Simulation summary

LDA run on ordered Hf₀.₅Zr₀.₅As₀.₅P₀.₅ (P6₃mc) finished: density of states within about 0.2 eV of the Fermi energy = 0.256 states/eV per atom
r²SCAN run on Zn₁₇Nd₂ (R-3m) finished: phonon energy at which the cumulative resistivity at 77 K reaches 50% of its total = 13 meV
r²SCAN+rVV10 run on LiTeO₂Br (P2₁/m) finished: effective mass of electrons = 1.10 m_e
r²SCAN+rVV10 run on Au₄RbFrP₂ (I-4m2) finished: calculated band-gap energy = 1.25 eV
r²SCAN run on Ga₃Au₄Ca₂Ge (P-4m2) finished: imaginary dielectric function ε2 (interband only) at 3 eV = 6.1, imaginary dielectric function ε2 (interband only) at 5 eV = 6.1
optB88-vdW run on TiZr₂Mg (P4/mmm) finished: cell volume per atom = 21.4 Å^3/atom
r²SCAN+rVV10 and r²SCAN run on CdBiO₂Cl (P2₁/m) finished: electron polaron coupling constant α = 2.46, e⁻ polaron binding energy = 103 meV, electron polaron effective mass = 1.1 m_e, Fröhlich coupling constant α for holes = 4.12, binding energy E_pol of a hole polaron = 176 meV, hole effective mass including the polaron correction = 5.4 m_e
PBEsol run on WV₃ (Fm-3m) finished: lowest zone-center optical phonon frequency (negative if imaginary) = 206.8 cm⁻¹, electron-phonon coupling parameter = 0.743, electronic MFP λe (T = 300 K) = 3.857 nm
HSE06 run on thenardite-type Ag₂SO₄ finished: calculated band-gap energy = 3.11 eV; vs experiment: optical gap 3.86 eV (at room temperature, by diffuse reflectance, on a polycrystalline sample)
r²SCAN run on ScTiSb (I4/mmm) finished: Sc 3d projected DOS at the Fermi level (states/eV per Sc atom) = 0.92, Ti 3d projected DOS at the Fermi level (states/eV per Ti atom) = 0.90, Sb 5s projected DOS at the Fermi level (states/eV per Sb atom) = 0.003, Sb 5p projected DOS at the Fermi level (states/eV per Sb atom) = 0.054
HSE06 run on SnSrSO₆ (P312) (remark: doubtful) finished: mh* (harmonic average over directions) = 4.936 m_e
PBEsol+DMFT run on SnTi₂O (P6₃/mmc) finished: largest long-lived d-shell local moment in the paramagnetic state = 0.199 μB, max. instantaneous d moment = 1.614 μB, quasiparticle mass renormalisation = 1.273